DFT results

NiPd₃Cu₄ [Im3̄m, No. 229] was studied in r²SCAN, where its calculated bandgap energy equals 0.00 eV.

SrTiN₂ [P4/nmm, No. 129] was studied in evGW0@r2SCAN, where its calculated bandgap energy equals 2.28 eV. When it is measured, the band gap is 1.63 eV (polycrystal, optical absorption edge).

Na₂ErYS₄ [P2/m, No. 10] was studied in HSE06 (remark: 4f levels left out), where its calculated bandgap energy equals 3.25 eV.

Within HSE06, ordered Cs₀.₅Li₀.₅FeBr₄ [C2/m, No. 12] is found to have a calculated bandgap energy of 2.86 eV.

Within MS0, Nb₂Mn [I4/mcm, No. 140] is found to have a calculated bandgap energy of 0.00 eV.

SrAg2SiS4 [I222] was studied in r2SCAN+rVV10, where its calculated bandgap energy equals 1.10 eV. In experiments on SrAg2SiS4 (tetragonal Ag2BaGeS4 type, I-42m), the band gap is 2.08 eV (powder, diffuse reflectance).

BaTi₆O₁₃ (barium hexatitanate) [P1̄, No. 2] was studied in GW (G0W0@r2SCAN), where its calculated bandgap energy equals 4.48 eV.

Cs₄KCd₃F₁₂ [Im3̄m, No. 229] was studied in HSE06, where its calculated bandgap energy equals 0.00 eV.

MgIn₂Sn₃ [Cmmm, No. 65] was studied in r²SCAN, where its calculated bandgap energy equals 0.00 eV.

The (110) surface of Ti₄AgZn [P4/mmm, No. 123] (slab thickness = 4.2 Å) was studied in r2SCAN+SOC, where its calculated bandgap energy equals 0.00 eV.

Cd3Zn2S5 [R3m] was studied in LDA, where its calculated bandgap energy equals 1.03 eV.

Within DD-r2SCANH with spin-orbit coupling, CsIn₄As₃Se₂ [P4̄m2, No. 115] is found to have a calculated bandgap energy of 1.10 eV.

Within r2SCANh, Mg15PbC8 [F-43m] is found to have a calculated bandgap energy of 0.00 eV.

Sn₃Ge₄C [P3m1, No. 156] (ε_[0001] = +2%, uniaxial) was studied in HSE06, where its calculated bandgap energy equals 0.00 eV.

Within HSE06, marcasite lithium superoxide is found to have a calculated bandgap energy of 2.29 eV.

TiPoO₄ [P2₁, No. 4] was studied in r2SCANh, where its calculated bandgap energy equals 3.37 eV.